Simulation summary

At the GW (G0W0 from PBEsol) level, alpha-alane (AlH₃) (under an applied pressure of 5 GPa) shows a theoretical VBM–CBM gap of 4.58 eV. In the lab, AlH3 (R-3c) at ambient pressure shows an optical gap of 3.72 eV (powder, UV-vis diffuse reflectance absorption edge).

At the DFT (r2SCAN) level, AgMgPt₂O₆ (Cmmm) shows a magnetic moment of 0.00 μ_B/atom.

At the DFT (r2SCAN) level, Fe₂NbIn (P4/mmm) shows a density of electronic states at εF of 0.55 per eV per atom.

At the DFT (r2SCAN) level, CaBiUO2 (I4mm) shows a magnetic moment of 0.39 μ_B/atom.

According to r2SCAN+rVV10, Rb₃TlNp₃S₈ (R-3m) has a NN Np–S separation of 2.69 angstrom, a NN Tl–S separation of 3.01 angstrom and a NN Rb–S separation of 3.28 angstrom.

At the r2SCAN+SOC level, electrons in ordered Mg₀.₄Zn₀.₆Se₀.₂S₀.₈ (I-4m2) shows a Seebeck coefficient at 900 K and a carrier concentration of 1e+18 cm⁻³ of -446 uV/K, a Seebeck coefficient at 900 K and a carrier concentration of 1e+19 cm⁻³ of -253 uV/K and a Seebeck coefficient at 900 K and a carrier concentration of 1e+20 cm⁻³ of -94 uV/K.

At the r2SCAN+rVV10 with HSE06 band edges level, N on S's site in Mg4TeSe2S (P-4m2) (in the growth that favours it most) (remark: further charges may be stable) shows a formation energy at the VBM for charge state 0 of 1.89 eV and a formation energy at the VBM for charge state -1 of 2.51 eV.

According to r2SCAN+rVV10, K₂Se₅S₄ (P1) has an E above hull of 69 meV per atom, an atomisation energy per atom of 2.90 eV per atom and a crystallographic density Dx of 3.13 g/cm3.